Calculated properties

r2SCAN, harmonic predicts that MgAuIn [F-43m] has an upper edge divided by lower edge of the lowest-frequency gap in the r2SCAN phonon spectrum (set to 1 without a gap) of 1.49, a zero-point energy (r2SCAN) of 24.1 meV/atom and an entropy of lattice vibrations at 298 K at the r2SCAN level of 121.2 J/(mol K).
PBEsol+DMFT gives Ti4GaCuZn6 [P2/m] (1 + 1 superlattice) a Sommerfeld coefficient of 74.11 mJ/(mol K²).
r2SCAN with the coupling to phonons gives beta-diniobium carbide a Sommerfeld coefficient γ (r2SCAN, SOC-corrected where applicable) of 3.30 mJ/(mol K²). Experimentally, NbC0.5 (alloy, orthorhombic) has a Sommerfeld coefficient of 0.839 mJ/(mol K²).
r²SCAN gives Sc5TiIn2 [Amm2] an energy above the hull (EAH) of 17 meV/atom, an E_coh of 4.05 eV/atom, a density of states at the Fermi level of 0.44 per eV per atom, an unenhanced Sommerfeld coefficient γ of 8.24 mJ/(mol K²) and a calculated density of 4.66 g/cm³.
PBEsol+DMFT predicts that PdNiGe2 [P2_1/m] has a Sommerfeld coefficient of 3.728 mJ/(mol K²).
PBEsol+DMFT gives Ti3Pt [Pm-3n] (at 4.5 GPa) a Sommerfeld coefficient of 14.888 mJ/(mol K²).
PBEsol+DMFT predicts that TaVTi4Ga2 [I4/mmm] (-1% biaxial strain in the (001) plane) has a Sommerfeld coefficient of 59.816 mJ/(mol K²).
r²SCAN gives Zr3Rh7Si4 [C2/m] an energy above the hull (EAH) of 0.0 meV/atom, an E_coh of 6.33 eV/atom, a density of states at the Fermi level of 0.47 per eV per atom, an unenhanced Sommerfeld coefficient γ of 15.5 mJ/(mol K²) and a calculated density of 8.68 g/cm³.
PBEsol+DMFT gives RhPd2Pt2 [C2/m] (fixed RhNi2Pt2 cell) a Sommerfeld coefficient of 20.130 mJ/(mol K²).
r²SCAN predicts that Y2ScZn3 [P4/mmm] has an energy above the hull (EAH) of 9 meV/atom, an E_coh of 3.16 eV/atom, a density of states at the Fermi level of 0.89 per eV per atom, an unenhanced Sommerfeld coefficient γ of 12.54 mJ/(mol K²) and a calculated density of 5.47 g/cm³.
r²SCAN predicts that amorphous Fe74P18B8 (remark: a learned potential made the glass) has a lattice vibrational entropy at 300 K of 3.19 k_B per atom and a ZPE of 44.4 meV/atom.
PBEsol+DMFT gives CrRh2 [P6_3/mmc] a Sommerfeld coefficient of 7.038 mJ/(mol K²).
PBEsol+DMFT predicts that ordered W0.5Mo0.5Si [P2_1/m] has a Sommerfeld coefficient of 0.548 mJ/(mol K²).
PBEsol+DMFT predicts that WRu3 [Pm-3m] has a Sommerfeld coefficient of 10.596 mJ/(mol K²).
r²SCAN gives PdSb2O6 [P321] an energy above the hull (EAH) of 90 meV/atom, an E_coh of 4.06 eV/atom, a density of states at the Fermi level of 0.14 per eV per atom, an unenhanced Sommerfeld coefficient γ of 2.88 mJ/(mol K²), a calculated density of 7.11 g/cm³ and a formation enthalpy with spin-orbit coupling of -1.134 eV/atom.
r²SCAN gives PuZn2P2 [P-3m1] an energy above the hull (EAH) of 0.0 meV/atom, an E_coh of 3.37 eV/atom, a density of states at the Fermi level of 0.19 per eV per atom, an unenhanced Sommerfeld coefficient γ of 2.25 mJ/(mol K²), a calculated density of 7.71 g/cm³ and a formation enthalpy with spin-orbit coupling of -0.762 eV/atom.
r²SCAN predicts that MnCoGa2 [P4/mmm] has an energy above the hull (EAH) of 41 meV/atom, an E_coh of 3.60 eV/atom, a density of states at the Fermi level of 0.29 per eV per atom, an unenhanced Sommerfeld coefficient γ of 2.76 mJ/(mol K²) and a calculated density of 8.05 g/cm³.
r2SCAN+rVV10 gives wurtzite cadmium selenide (CdSe) [P6_3mc] a V(300 K) of 28.52 Å³/atom, a mass density at 300 K of 5.57 g/cm³, a bulk modulus K_0 in the static approximation of 54 GPa, a volumetric elastic modulus at 0 K of 53 GPa, a volumetric elastic modulus at 300 K of 53 GPa and a heat capacity C_p at 300 K of 48.2 J/(mol K). As measured, CdSe (P63mc) has a volume of 28.05 Å³/atom (diffraction), a density of 5.66 g/cm³, a bulk modulus of 53 GPa and a heat capacity of 49.43 J/(mol K) (α, 298 K).
r2SCAN+rVV10, harmonic, at constant volume predicts that ScSbSe3 [R3m] has a C_V(298 K) from r2SCAN harmonic phonons of 119.5 J/(mol K).
r²SCAN gives Co3Ir [Pnma] an energy above the hull (EAH) of 15 meV/atom, an E_coh of 5.31 eV/atom, a density of states at the Fermi level of 0.74 per eV per atom, an unenhanced Sommerfeld coefficient γ of 7.00 mJ/(mol K²), a calculated density of 12.94 g/cm³ and a formation enthalpy with spin-orbit coupling of 0.011 eV/atom.
r²SCAN predicts that AuCu3-type ThIn3 has an energy above the hull (EAH) of 0.0 meV/atom, an E_coh of 3.74 eV/atom, a density of states at the Fermi level of 0.57 per eV per atom, an unenhanced Sommerfeld coefficient γ of 5.32 mJ/(mol K²), a calculated density of 9.08 g/cm³ and a formation enthalpy with spin-orbit coupling of -0.457 eV/atom. In experiments on ThIn3 (Pm-3m), the density is 9.25 g/cm³ (L12, 298 K, X-ray powder diffraction).
r²SCAN predicts that ScZrAs2 [R-3m] has an energy above the hull (EAH) of 14 meV/atom, an E_coh of 5.32 eV/atom, a density of states at the Fermi level of 0.43 per eV per atom, an unenhanced Sommerfeld coefficient γ of 4.08 mJ/(mol K²) and a calculated density of 5.84 g/cm³.
r2SCAN+U predicts that Mg2ScMoO6 [P1] has a S_vib(50 K) of 4 J/(mol K), a S_vib(100 K) of 27 J/(mol K), a S_vib(200 K) of 96 J/(mol K), a S_vib(298 K) of 162 J/(mol K), a S_vib(600 K) of 310 J/(mol K) and a S_vib(1000 K) of 431 J/(mol K).
r²SCAN gives delafossite PdCoO2 a 298.15 K entropy of 63.72 J/(mol K).
PBEsol+DMFT predicts that NiSnP [F-43m] has a Sommerfeld coefficient of 5.172 mJ/(mol K²).
r2SCAN+U gives Ba2CuIr3O12 [P-1] an energy above the hull (EAH) of 29 meV/atom, a density of states at the Fermi level of 0.31 per eV per atom, an unenhanced Sommerfeld coefficient γ of 13.1 mJ/(mol K²), a calculated density of 7.89 g/cm³ and a formation enthalpy with spin-orbit coupling of -1.426 eV/atom.
r²SCAN predicts that Ti10Al3Sb3 [P-62m] has an energy above the hull (EAH) of 51 meV/atom, an E_coh of 4.55 eV/atom, a density of states at the Fermi level of 0.62 per eV per atom, an unenhanced Sommerfeld coefficient γ of 23.4 mJ/(mol K²), a calculated density of 5.41 g/cm³ and a formation enthalpy with spin-orbit coupling of -0.466 eV/atom.
PBEsol+DMFT predicts that the (110) face of YScIrNi [F-43m] (slab thickness = 4.6 Å) has a Sommerfeld coefficient of 6.132 mJ/(mol K²).
PBEsol+DMFT predicts that Ba2NiAg3Si2 [P3m1] (at 6 GPa) has a Sommerfeld coefficient of 8.544 mJ/(mol K²).
r²SCAN gives HoPS [Pnma] a constant-volume heat capacity at 50 K of 15.9 J/(mol K), a constant-volume heat capacity at 100 K of 38.4 J/(mol K), a constant-volume heat capacity at 200 K of 60.3 J/(mol K), a constant-volume heat capacity at 298 K of 67.5 J/(mol K), a constant-volume heat capacity at 600 K of 72.9 J/(mol K) and a constant-volume heat capacity at 1000 K of 74.1 J/(mol K).
r²SCAN gives Nb2VB6 [P6/mmm] an energy above the hull (EAH) of 21 meV/atom, an E_coh of 6.82 eV/atom, a density of states at the Fermi level of 0.29 per eV per atom, an unenhanced Sommerfeld coefficient γ of 6.12 mJ/(mol K²) and a calculated density of 6.28 g/cm³.
r2SCAN+rVV10 predicts that Ca2SnSb4 [P-4m2] has an energy above the hull (EAH) of 53 meV/atom, an E_coh of 3.31 eV/atom, a density of states at the Fermi level of 0.31 per eV per atom, an unenhanced Sommerfeld coefficient γ of 5.18 mJ/(mol K²), a calculated density of 5.45 g/cm³ and a formation enthalpy with spin-orbit coupling of -0.585 eV/atom.